Computed values

According to r²SCAN+D4, Au3IrI6 (R-3) has a volume of 32.3 Å³/atom. At the r2SCAN level, Ag₆S₅ (#1) shows a volume of 26.6 Å³/atom. At the r2SCAN level, Li₂TiCl₆ (#162) shows a volume of 20.4 Å³/atom. At the PBE+D3(BJ) level, BN (F-43m) (+0.5% biaxial strain in the (001) plane) shows a volume of 5.9 Å³/atom. As measured, unstrained BN (F-43m) has a volume of 5.91 Å³/atom (diffraction). At the PET-MAD-S 1.6 (machine-learned potential) level, Hf2TiNbN4 (I-4m2) shows a volume of 11.0 Å³/atom. According to r²SCAN+U, LiFeF₄ (#13) has a volume of 10.7 Å³/atom. According to r2SCAN, Ag₂IrNbS₄ (#160) has a volume of 19.5 Å³/atom. According to AM05, B2 IrAl (under 8 GPa) has a volume of 12.9 Å³/atom.